EuCd$_2$P$_2$ in P$\bar{3}$m1 was studied in r²SCAN, where its V$_{zz}$(Eu) equals 1.71 ×10²¹ V/m², its europium electric field gradient (EFG) asymmetry parameter equals 0.00, its absolute value of the nuclear quadrupole coupling constant of europium equals 37.4 MHz, its highest nuclear quadrupole resonance frequency of europium equals 11.2 MHz, its V$_{zz}$(Cd) equals 3.18 ×10²¹ V/m² and its cadmium electric field gradient (EFG) asymmetry parameter equals 0.00.
Within r²SCAN, Os$_3$Pd$_4$ in C2/m is found to have an E$_f$ of 0.21 eV atom⁻¹.
Na$_\text{W}$ in 2H-tungsten(IV) selenide was studied in HSE06, where its (0/-) acceptor level above the valence band equals 0.48 eV, its (0/-) acceptor level below the conduction band equals 1.04 eV, its (-/2-) double acceptor level above the valence band equals 0.97 eV and its (-/2-) double acceptor level below the conduction band equals 0.55 eV.
RbSrSbS$_4$ in P2$_1$/m was studied in r²SCAN+rVV10, where its number of 4p electrons per rubidium atom in filled states equals 6.0, its centroid of the occupied Rb 4p PDOS (E$_{VBM}$ = 0) equals -9.89 eV, its number of 5s electrons per antimony atom in filled states equals 1.3, its centroid of the occupied Sb 5s PDOS (E$_{VBM}$ = 0) equals -10.47 eV, its number of 5p electrons per antimony atom in filled states equals 2.6 and its number of 3p electrons per sulfur atom in filled states equals 4.9.
Within r²SCAN with HSE06 band edges, Ga$_\text{Zn}$ in ZnGa$_3$ON$_3$ in P1 (site 1a at 0.49 0.5 0.5) is found to have a (+/0) donor level below the conduction band of 0.03 eV.
Within r²SCAN+rVV10, Sr$_5$Sb$_2$OS in P4/mmm is found to have an absolute value of the nuclear quadrupole coupling constant of oxygen of 2.94 MHz, a highest nuclear quadrupole resonance frequency of oxygen of 0.882 MHz, a V$_{zz}$(S) of -5.09 ×10²¹ V/m², a sulfur electric field gradient (EFG) asymmetry parameter of 0.00, an absolute value of the nuclear quadrupole coupling constant of sulfur of 8.54 MHz and a highest nuclear quadrupole resonance frequency of sulfur of 4.27 MHz.
DyGa in Cmcm was studied in r²SCAN, where its dysprosium phonon band centre equals 90 cm⁻¹ and its gallium phonon band centre equals 144 cm⁻¹.
YTa$_6$Sn$_6$ in P6/mmm was studied in r²SCAN, where its volume equals 21.1 Å3/atom.
Within r²SCAN+U shifted to the HSE06 gap, La$_2$NiInO$_6$ in P2$_1$/c is found to have a calculated offset of the absorption onset above the band gap of 0.41 eV, a direct absorption edge (α = 10 μm⁻¹) of 2.40 eV, a direct-transition absorption coefficient α(589 nm) of 0.00 per μm and an ideal solar cell efficiency for a 0.5 μm thick absorber with direct absorption only of 14.2 %.
Within r²SCAN+rVV10, Na5Tm4Si4O16F in I-4 is found to have a shear modulus of elasticity of 61 GPa and a Young's modulus of 158 GPa.
Y$_2$Mg$_2$Cu$_3$ in C2/m was studied in r²SCAN, where its imaginary part of the interband dielectric function at 3 eV equals 8.7 and its imaginary part of the interband dielectric function at 5 eV equals 4.8.
Ag$_4$Ni$_3$Sb$_2$O$_{10}$ in C2/m (at 600 K) was studied in r²SCAN+U, where its median MFP of heat-carrying phonons equals 45 nm, its v$_{median}$ of heat-carrying phonons equals 3.4 km s⁻¹ and its median heat-carrier lifetime equals 15 ps.
Within r²SCAN+rVV10, La$_2$Sn$_3$Bi$_3$ in Pmmm is found to have a calculated band-gap energy (incl. SOC) of 0.00 eV.
Cl$_\text{O}$ in valentinite (antimony sesquioxide) (site 8e at 0.15 0.06 0.86) was studied in HSE06 (remark: further charges may be stable), where its (+/-) transition level above the valence band equals 2.55 eV and its (+/-) transition level below the conduction band equals 0.65 eV.
V$_5$Ru in Cmmm was studied in r²SCAN (remark: without LO-TO splitting), where its top zone-centre optical mode equals 307 cm⁻¹.
C$_4$H$_{10}$N$_2$ in P2$_1$/c was studied in r²SCAN+rVV10, where its volume equals 7.3 Å3/atom. When C4H10N2 (P21/c) is measured, the volume is 7.78 Å³/atom (150 K, diffraction).